DFT-PBEsol predicts that YGa2 in P6/mmm, #191 has a direction-averaged ρλ of 14.31 10⁻¹⁶ Ω m², an in-plane ρλ product of 13.21 10⁻¹⁶ Ω m², a c-axis resistivity–mean free path product of 17.16 10⁻¹⁶ Ω m², a polycrystalline Poisson's ratio ν (Hill average) of 0.209, a polycrystalline longitudinal sound velocity of 5.050 km s⁻¹ and a transverse sound velocity vt of the polycrystalline aggregate of 3.064 km s⁻¹.
DFT-r2SCAN gives TiTaRuAl in P4mm a direction-averaged ρλ of 8.966 10⁻¹⁶ Ω m², an in-plane ρλ product of 6.961 10⁻¹⁶ Ω m², a c-axis resistivity–mean free path product of 21.15 10⁻¹⁶ Ω m², a polycrystalline Poisson's ratio ν (Hill average) of 0.324, a polycrystalline longitudinal sound velocity of 5.106 km s⁻¹ and a transverse sound velocity vt of the polycrystalline aggregate of 2.605 km s⁻¹.
DFT-PBEsol gives TaWN in P3m1, #156 a direction-averaged ρλ of 6.327 10⁻¹⁶ Ω m², an in-plane ρλ product of 6.902 10⁻¹⁶ Ω m², a c-axis resistivity–mean free path product of 5.423 10⁻¹⁶ Ω m², a polycrystalline Poisson's ratio ν (Hill average) of 0.350, a polycrystalline longitudinal sound velocity of 5.242 km s⁻¹ and a transverse sound velocity vt of the polycrystalline aggregate of 2.517 km s⁻¹.
DFT-PBEsol gives ordered InP0.5As0.5 in R-3m, #166 a direction-averaged ρλ of 9.747 10⁻¹⁶ Ω m², an in-plane ρλ product of 9.874 10⁻¹⁶ Ω m², a c-axis resistivity–mean free path product of 9.501 10⁻¹⁶ Ω m², a polycrystalline Poisson's ratio ν (Hill average) of 0.317, a polycrystalline longitudinal sound velocity of 4.309 km s⁻¹ and a transverse sound velocity vt of the polycrystalline aggregate of 2.229 km s⁻¹.
DFT-PBEsol gives ZrVC2 in P4/mmm, #123 a direction-averaged ρλ of 10.61 10⁻¹⁶ Ω m², an in-plane ρλ product of 12.69 10⁻¹⁶ Ω m², a c-axis resistivity–mean free path product of 7.996 10⁻¹⁶ Ω m², a polycrystalline Poisson's ratio ν (Hill average) of 0.215, a polycrystalline longitudinal sound velocity of 8.867 km s⁻¹ and a transverse sound velocity vt of the polycrystalline aggregate of 5.340 km s⁻¹.
Measurements on NbTiCN (alloy, Fm-3m) find a Poisson's ratio of 0.22 (sound velocity). DFT-PBEsol gives NbTiCN in P3m1, #156 a direction-averaged ρλ of 10.22 10⁻¹⁶ Ω m², an in-plane ρλ product of 9.332 10⁻¹⁶ Ω m², a c-axis resistivity–mean free path product of 12.61 10⁻¹⁶ Ω m², a polycrystalline Poisson's ratio ν (Hill average) of 0.314, a polycrystalline longitudinal sound velocity of 8.119 km s⁻¹ and a transverse sound velocity vt of the polycrystalline aggregate of 4.226 km s⁻¹.
DFT-r2SCAN gives TaMo2 in I4/mmm a direction-averaged ρλ of 9.302 10⁻¹⁶ Ω m², an in-plane ρλ product of 8.726 10⁻¹⁶ Ω m², a c-axis resistivity–mean free path product of 10.72 10⁻¹⁶ Ω m², a polycrystalline Poisson's ratio ν (Hill average) of 0.302, a polycrystalline longitudinal sound velocity of 5.668 km s⁻¹ and a transverse sound velocity vt of the polycrystalline aggregate of 3.020 km s⁻¹.